Q: What does PET-OMat-S (machine-learned potential) give for trigonal YHf2N3 (P-3m1, #164)?
A: The lowest Γ-point phonon frequency excluding acoustic modes (imaginary reported as negative) is 98.77 cm^-1.

Task: estimate the r2SCAN result for the (100) tetragonal TiIr surface (outermost layer Ir, subsurface Ti).
Answer: work function Φ 4.47 eV

Q: What does r2SCAN give for the 121Sb Mössbauer parameters of tetragonal ScRuSb2 (P4/nmm, #129)?
A: The site-averaged isomer shift δIS (rel. to InSb) is -0.26 mm/s.

Task: estimate the r²SCAN shifted to the HSE06 gap result for orthorhombic Cu2MgF6 (Pnnm, #58).
Answer: refractive index n along [100] at λ = 589 nm 1.48, nb(589 nm) 1.51 and index of refraction along c at a wavelength of 589 nm 1.52

Task: estimate the r2SCAN result for Cu3Si (P63/mmc).
Answer: plasma energy 7.09 eV, Fermi-surface rms average of vF 9.44 ×10⁵ m/s, ρ0 × λ 9.48 ×10⁻¹⁶ Ω m², lowest plasma frequency ωp 6.83 eV, largest principal value of ωp 7.59 eV and ρ0λ along the best axis 8.34 ×10⁻¹⁶ Ω m²

Measurements on Ba2CaCu2Tl2O8 (I4/mmm) at ambient pressure find a volume of 14.52 Å³/atom (diffraction).
Task: estimate the r2SCAN result for Ba2CaCu2Tl2O8 (I4/mmm) (at 12 GPa).
Answer: atomic volume 13.4 Å3/atom

Q: What does r2SCAN give for tetragonal ScZr2In (I4/mmm, #139)?
A: The In 5p orbital occupancy per atom is 2.6 and the occupied In 5p band centre relative to EF is -2.12 eV.

Experimentally, Zn2SiO4 (willemite) has a static permittivity of 6.6 (ceramic, millimeter-wave frequency).
Task: estimate the r2SCAN result for tetragonal Zn2SiO4 (I-42d, #122).
Answer: total (electronic + ionic) dielectric constant 8.9